Calculated properties

compound  space group  system  method  theoretical band gap [eV]  expt.
palladium(II) iodate  No. 61  at the r2SCAN+rVV10 geometry  TASK  1.55  -
Ga<sub>4</sub>BP<sub>4</sub>Sb(11-20) surface  No. 160  thickness t = 7.6 Å  r2SCAN+D4  0.66  -
copper germanium sulphide  No. 36  -  DFT (r2SCAN)  0.70  Cu2GeS3 (Cc): band gap 1.59 eV (exciton photoluminescence)
antimonic oxide  No. 43  (001) plane strained biaxially by -2%  hybrid DFT (HSE06)  2.93  Sb2O5 (phase not stated): band gap 3.0 eV (anodic passive film on the metal)
VWIrCu  No. 47  -  MS0  0.00  -
Y<sub>3</sub>Rh<sub>2</sub>In  No. 123  -  DFT (r2SCAN)  0.00  -
C<sub>12</sub>H<sub>16</sub>CdN<sub>2</sub>O<sub>8</sub>  No. 12  under an applied pressure of 4.5 GPa  rVV10  2.83  -
TlHfS<sub>2</sub>Cl  No. 11  [010] axis strained uniaxially by +3%  GW (G0W0@HSE06)  2.70  -
MoCr<sub>4</sub>  No. 87  -  DFT (r2SCAN)  0.00  -
FeSbSe  No. 14  (001) plane strained biaxially by -2.4%  hybrid DFT (HSE06)  1.27  -
K2ZnPH  P21/m  -  hybrid DFT (HSE06)  2.67  -
C<sub>14</sub>H<sub>12</sub>ClCoN<sub>11</sub>  No. 4  -  hybrid DFT (HSE06)  4.08  -